Task: estimate the HSE06 result for Ba3SnRuO7 (space group I4mm, No. 107).
Answer: calculated band gap E_g 0.00 eV

Task: estimate the r2SCAN result for In2C (space group I4/mmm, No. 139).
Answer: calculated density 5.77 g/cm³, decomposition energy (negative if stable) 253 meV per atom, atomization energy per atom 3.88 eV per atom and density of states at the Fermi level 0.33 per eV per atom

Task: estimate the r2SCAN result for LiCd4Ge5O14(OH) (space group P-1, No. 2).
Answer: E_above_hull 1 meV per atom, atomization energy per atom 4.38 eV per atom and calculated density 5.32 g/cm³

Q: What does r2SCAN give for Tl3Ga5O12 (space group P21)?
A: The volume per atom is 12.6 Å³/atom.

Q: What does r2SCAN+rVV10 give for RbAgOsBr6 (space group C2)?
A: The density of states effective mass for electrons is 15 m_0, the 300 K effective density of conduction-band states N_C is 1.5e+21 per cm³, the energy difference from the first conduction band to the next with the same spin is 0.00 eV, the m_h* is 4.3 m_0, the m*_DOS,h is 6.7 m_0 and the N_v at 300 K is 4.3e+20 per cm³.

Task: estimate the r2SCAN result for a neutral Sb-on-Ga antisite (Sb_Ga) (site 1 of 3) in In3Ga3As4Sb2 (space group Pmm2, No. 25) (24-atom host supercell).
Answer: mean outward relaxation of the nearest neighbours around the defect 0.240 Å and maximum host-atom displacement 0.248 Å

Task: estimate the r2SCAN+rVV10 with HSE06 band edges result for a P-3m1 PtSe2 (0001)/R3m InSe (0001) stack (remark: this method failed a lab check: a barrier's change between two metals on one substrate).
Answer: n-type barrier height 0.434 eV and p-type barrier height 0.690 eV

Q: What does r2SCAN+rVV10 give for Mn2CrSbS6 (space group I212121, No. 24) (remark: the magnetic order is undecided)?
A: The total magnetic moment per atom is 0.30 μB/atom.

Q: What does r2SCAN and r2SCAN+rVV10 give for Hg3Se2Cl2 (space group I213, No. 199) (remark: signs depend on the cell's orientation)?
A: The linear electrooptic coefficient r41 (ionic term) is 2.24 pm/V.

Task: estimate the HSE06+D3 result for rock-salt sodium iodide.
Answer: shear modulus (isotropic average) 12.0 GPa, polycrystalline elastic modulus E 30.2 GPa, Poisson's ratio of a randomly oriented polycrystal 0.258, single-crystal elastic constant C11 47.5 GPa, single-crystal elastic constant C12 7.5 GPa and single-crystal elastic constant C13 7.5 GPa
In experiments on it, the shear modulus is 8.59 GPa, the Young's modulus is 22 GPa, the Poisson's ratio is 0.271 (rock salt, single crystal, 295 K, Hill average of single-crystal constants, ultrasonic pulse), the C11 is 29.31 GPa (single crystal, 293 K, ultrasonic) and the C12 is 8.8 GPa (295 K).

Q: What does r2SCAN+U give for Ca2MnZrO6 (space group P21/c) (at 300 K)?
A: The lattice contribution to the thermal conductivity parallel to a is 6.0 W/m·K, the κ_lat (b axis) is 5.7 W/m·K and the lattice part of the thermal conductivity along c is 6.0 W/m·K.

Q: What does r2SCAN give for SrAl2SiO3N2 (space group P212121, No. 19)?
A: The r2SCAN gap without SOC is 4.46 eV.

Q: What does r2SCAN give for Si2O3 (disilicon trioxide) (space group P-62c, No. 190)?
A: The total magnetic moment per atom is 0.00 μB/atom.

Q: What does r2SCAN+rVV10 give for C16H12MnN8 (space group C2/c, No. 15)?
A: The E_above_hull is 234 meV per atom, the atomization energy per atom is 5.19 eV per atom and the calculated density is 1.50 g/cm³.

Q: What does r2SCAN+rVV10 give for P-6m2 NbN(10-11) on R-3m Sr2NI(10-14) (remark: this method failed a lab check: work of separation)?
A: The ideal work of separation (W_sep) is 1.87 J m-2.

Task: estimate the r2SCAN with hybrid band edges result for GaN with an a-Hf0.5Sc0.5O1.27N0.32 overlayer (remark: a learned potential made the glass).
Answer: ΔE_v (semiconductor relative to the insulator) 0.421 eV